Calculated properties

lithium thallium mercury bromide (LiTlHg2Br6) (space group C2/c) / r2SCAN+rVV10 / energy above the ground-state hull 79 meV atom⁻¹ / cohesion energy 2.23 eV/atom / density ρ 5.48 g/cm³ / SOC-corrected formation energy -0.774 eV/atom
BiSb3Te6 (space group R-3m) / HSE06+D3 / theoretical minimum vertical gap between the valence and conduction bands 0.24 eV / density ρ 7.25 g/cm³ / energy relative to competing phases 0 meV atom⁻¹; vs measured: BiSb3Te6 (alloy, R-3m): band gap 0.17 eV (FTIR absorption edge)
Sc-Pt-Cu compound Sc4PtCu3 (space group R-3m) / DFT-r2SCAN / λ at the reflectance dip 430 nm / reflectivity at the bottom of the spectral dip 26 %
cubic Laves phase Cr2Ta / DFT (LDA) / density of states N(E) averaged over approximately EF ± 0.4 eV 1.073 states/eV per atom
Sb2S3 (space group P-1), (001) face, S-terminated, with S and Sb beneath, from the bulk band edges / DFT-HSE06 / surface ionisation energy 5.92 eV
Sr-Pd-Cu-Ga compound SrPd4Cu2Ga (space group R-3m) / DFT-r2SCAN / ρλ product along the least favorable axis 30.8 ×10⁻¹⁶ Ω m²
Ag2AuV3S6 (space group P-62m) / DFT-r2SCAN / electric field gradient Vzz at Ag -19.9 ×10²¹ V/m² / EFG asymmetry parameter η at the Ag site 0.01 / electric field gradient Vzz at V -3.88 ×10²¹ V/m² / EFG asymmetry parameter η at the V site 0.49 / size of the V NMR quadrupolar coupling CQ 4.87 MHz / maximum vanadium nuclear quadrupole resonance (NQR) frequency 1.02 MHz
fcc Cu (space group Fm-3m), N interstitial migration / DFT-r2SCAN / 3D migration barrier 1.06 eV